DFT results

According to DFT-r2SCAN, Ga2In2S3Te (space group Pm) has a calculated energy gap of 1.3 eV.
At the DFT-HSE06 level, Ba2SnPb3Te6 (space group Cm) shows a calculated energy gap of 1.6 eV.
At the r2SCAN+rVV10 level, Ba4I2SeTe (space group P2/m) shows a calculated energy gap of 0.0 eV.
According to DFT-r2SCAN, Gd2Na2O10Ti3 (space group I4/mmm) has a calculated energy gap of 2.6 eV.
According to GW (G0W0@r2SCAN), As2Cd (space group I4_122) (start: r²SCAN) has a calculated energy gap of 0.9 eV. When it is measured, the band gap is 1.0 eV (tetragonal).
According to GW (G0W0@r2SCAN), Ga7InN8 (space group Cm) has a calculated energy gap of 2.9 eV.
At the DFT-HSE06 level, Ba2LiN4Re (space group P2_1/m) shows a calculated energy gap of 2.8 eV.
According to DFT-PBEsol, CuNbO3 (space group C2/m) has a calculated energy gap of 1.1 eV. Measurements on it find a band gap of 2.0 eV.
According to DFT (LDA), NbS (space group P-6m2) (under biaxial strain of +1.5% in the (0001) plane) has a calculated energy gap of 0.0 eV.
According to HSE12s, FeGa2Se4 (space group P-42m) (remark: not the ground state) has a calculated energy gap of 1.8 eV.
At the DFT-HSE06 level, CdIPo (space group C2/m) shows a calculated energy gap of 1.2 eV.
According to DFT-HSE06, KNa4GeAs3 (space group Pnma) has a calculated energy gap of 1.1 eV.
At the DFT-HSE06 level, Li5MnOF5 (space group P-6m2) shows a calculated energy gap of 3.6 eV.
At the DFT-HSE06 level, HgZnBeTe3 (space group Imm2) shows a calculated energy gap of 1.7 eV.
According to DFT-HSE06, B2O6RbTa (space group Pmn2_1) has a calculated energy gap of 5.2 eV.
According to HSEsol, O6TeZr2 (space group P2_1/c) has a calculated energy gap of 4.4 eV.
According to DFT-HSE06, AgF6Ge (space group C2/m) has a calculated energy gap of 2.5 eV.
According to r2SCAN+rVV10, C12H32CuLi2O18 (space group P1) has a calculated energy gap of 1.8 eV.
According to HISS+SOC, L12 Rh3Ta (space group Pm-3m) (+2.4% [001] uniaxial strain) has a calculated energy gap of 0.0 eV.
According to vdW-DF-cx, CY2 electride has a calculated energy gap of 0.0 eV. In experiments on it, the band gap is 0 eV (metallic, no gap).
At the r2SCAN+U level, MnO6WZn2 (space group P2_1/c) shows a calculated energy gap of 1.8 eV.
At the DFT-HSE06 level, CdMg3O4 (space group I4/mmm) shows a calculated energy gap of 2.8 eV.
According to DFT-HSE06, CsNpO6U (space group Imma) has a calculated energy gap of 2.9 eV.
According to DFT-HSE06, MgSiSr (space group Pnma) has a calculated energy gap of 0.4 eV.